DFT results

Within r²SCAN, Al4FeNi3 in P4/mmm is found to have a min. optical phonon freq. at Γ (imag. as negative) of 128.7 cm^-1. Within r²SCAN+rVV10, Ag3Cl8K2 in P4/mmm is found to have a shortest Ag–Cl bond length of 2.43 Å and a shortest K–Cl bond length of 3.37 Å. Within GW (G0W0@HSE06), AsBa2O6Sc in Fm-3m is found to have a calculated energy gap of 5.6 eV. BiCoGaInLa in Pmmm (1/1 superlattice) was studied in vdW-DF, where its formation energy equals -0.3 eV per atom. Within r²SCAN, BiLa3O6 in Ia-3 is found to have an elastic shear modulus of 41 GPa and a Young's modulus of 110 GPa. Within r²SCAN+rVV10, CsSnSe2S in P-1 is found to have a phonon free energy Fph(50 K) of 23 meV atom⁻¹, a phonon free energy Fph(100 K) of 16 meV atom⁻¹, a phonon free energy Fph(200 K) of -12 meV atom⁻¹, a phonon free energy Fph(298 K) of -51 meV atom⁻¹, a phonon free energy Fph(600 K) of -213 meV atom⁻¹ and a phonon free energy Fph(1000 K) of -489 meV atom⁻¹. Within r²SCAN, Ga2InSr8 in C2/m is found to have a volume per atom of 39 Å³ per atom. Within r²SCAN, B6Fe12Sr in R-3m is found to have a mean Bader basin volume V_Bader of Sr of 16.2 Å³, a mean Bader basin volume V_Bader of Fe of 10.9 Å³ and a mean Bader basin volume V_Bader of B of 9.6 Å³. A H interstitial (H_{i}) in PZT 50/50 (Pb2ZrTiO6) in P4mm was studied in r²SCAN with HSE06 band edges, where its spectral width of the emission at T = 300 K (h⁺ capture, initial q = 0) equals 0.63 eV. SSc6Se5 in C2/m was studied in r²SCAN, where its ρ equals 4.80 g cm⁻³, its formation energy with respect to competing phases equals 14 meV atom⁻¹, its cohesive energy (E_coh) equals 5.20 eV per atom and its DOS at EF equals 0.12 per eV per atom. C4Cl2K2N4Pt in P21/c was studied in r²SCAN, where its occupation n_2p per N atom equals 3.6, its normalized first moment of the occupied N 2p projected density of states about the VBM equals -1.97 eV, its occupation n_3p per Cl atom equals 5.4 and its normalized first moment of the occupied Cl 3p projected density of states about the VBM equals -1.16 eV. KMnP in P4/nmm was studied in r²SCAN, where its electric field gradient Vzz at K equals 0.121 ×10²¹ V/m², its quadrupole asymmetry parameter for potassium equals 0.00, its absolute value of the nuclear quadrupole coupling constant of potassium equals 0.176 MHz, its highest ν_NQR(K) equals 0.088 MHz, its electric field gradient Vzz at Mn equals 2.83 ×10²¹ V/m² and its quadrupole asymmetry parameter for manganese equals 0.00. In the lab, Mo4O15Y2 (P21/c) shows a volume of 15.79 Å³/atom (293 K, diffraction). Mo4O15Y2 in P21/c was studied in r²SCAN, where its volume per atom equals 16 Å³ per atom. Bi2O5Ru in Immm was studied in r²SCAN+rVV10, where its ρ equals 9.22 g cm⁻³, its formation energy with respect to competing phases equals -20 meV atom⁻¹ and its cohesive energy (E_coh) equals 4.58 eV per atom. Within r²SCAN+U, the Fe2KLiO12Si4 (001) surface in C2/m is found to have a specific surface energy of 0.2 J/m². Within r²SCAN, Cs3O6Rh2 in R-3 is found to have an occupation n_5p per Cs atom of 5.9, a centroid of the occupied Cs 5p PDOS (EF = 0) of -8.15 eV, an occupation n_4d per Rh atom of 6.9, a centroid of the occupied Rh 4d PDOS (EF = 0) of -3.79 eV, an occupation n_2p per O atom of 4.9 and a centroid of the occupied O 2p PDOS (EF = 0) of -3.08 eV. Within r²SCAN, lutetium pyrosilicate (Lu2Si2O7) in P43212 is found to have a conduction-band effective mass parallel to the ab plane of 0.55 m_0 and an electron effective mass along the c axis of 0.42 m_0. Within r²SCAN with HSE06 band edges, N replacing S (N_{S}) in Ba2Cd2Cu2S5 in C2/m (Wyckoff position 4i (0.13, 0, 0.44), at the chemical potential limit that most favours the defect) is found to have an energy of formation for net charge +1 with the electron chemical potential at the VBM of 3.35 eV, an energy of formation for net charge 0 with the electron chemical potential at the VBM of 3.66 eV and an energy of formation for net charge -1 with the electron chemical potential at the VBM of 4.36 eV. Within r²SCAN, FeB-type hafnium monosilicide in Pnma is found to have an elastic compliance S11 at 0 K of 5.27 1/TPa, an elastic compliance S22 at 0 K of 5.13 1/TPa, an elastic compliance S33 at 0 K of 3.43 1/TPa, an elastic compliance S12 at 0 K of -2.17 1/TPa, an elastic compliance S13 at 0 K of -0.83 1/TPa and an elastic compliance S23 at 0 K of -0.72 1/TPa. N5Sr2Zr2 in P4/mmm was studied in LDA (VWN), where its DOS near EF (about ±0.2 eV) equals 0.571 states/eV per atom. BiGaO8V2 in P-3m1 was studied in r²SCAN shifted to the HSE06 gap, where its energy at which direct absorption first reaches 1 per micrometre equals 4.14 eV, its calculated optical absorption onset relative to Eg equals 0.17 eV, its energy at which direct absorption first reaches 10 per micrometre equals 4.27 eV, its direct optical absorption coefficient α at λ = 589 nm equals 0.00 per μm and its photovoltaic efficiency limit of a 0.5 μm film from direct optical transitions equals 0.0 %. Within r²SCAN, the Ru3Ta (0001) surface in R-3m (outermost layer 3 Ru, subsurface Ta) is found to have an isotropic part of the surface stress tensor (positive for tension) of 3.8 N/m. The (001) surface of Ti2Si3 in Fmmm was studied in r²SCAN, where its specific surface energy equals 1.6 J/m². AsCr2 in P4/nmm was studied in r²SCAN, where its shortest Cr–As bond length equals 2.52 Å. Co3NPt in Pm-3m was studied in r²SCAN+SOC, where its Co orbital moment for magnetization along the a axis equals 0.029 μ_B, its Pt orbital moment for magnetization along the a axis equals 0.100 μ_B and its N orbital moment for magnetization along the a axis equals 0.003 μ_B. Within r²SCAN+rVV10, CsCuHfSSe2 in Cmcm is found to have a mean atoms-in-molecules (AIM) charge on Cs of 0.80 e, a mean atoms-in-molecules (AIM) charge on Cu of 0.40 e, a mean atoms-in-molecules (AIM) charge on Hf of 2.13 e, a mean atoms-in-molecules (AIM) charge on Se of -1.09 e and a mean atoms-in-molecules (AIM) charge on S of -1.15 e. A Sn–vacancy defect pair (Sn_{Zn}–V_{O}) in zinc oxide (ZnO) was studied in PBE0, where its pair binding energy (energy cost of separating the pair) for (Sn_{Zn}–V_{O})²⁺ formed from Sn_{Zn}²⁺ + V_{O}⁰ equals 1.09 eV. Within r²SCAN+U, CoO6Sr2Te in R-3 is found to have a lowest optical phonon frequency of 46 cm^-1. CdHg2Mg5Se8 in Cm was studied in GGA-PBEsol, where its harmonic mean of the directional hole effective masses equals 0.225 m_0 and its alloy formation enthalpy from the R3m parent compounds Cd3HgSe4 and Mg3HgSe4 equals 0.579 meV atom⁻¹. AsBa2BiO2Te3 in Cm was studied in GGA-PBEsol, where its formation energy equals -1.4 eV per atom. Within r²SCAN+rVV10 with HSE06 band edges, Ga replacing Ge (Ga_{Ge}) in layered monoclinic germanium diselenide (Wyck. 4e, frac. coords [0.33, 0.69, 0.23]) is found to have a (0/-) CTL above the VBM of 0.61 eV and a (0/-) CTL below the CBM of 1.82 eV. Within GGA-PBEsol, Ba2Nb3O8 in C2/m is found to have a DOS near EF (about ±0.4 eV) of 0.380 states/eV per atom.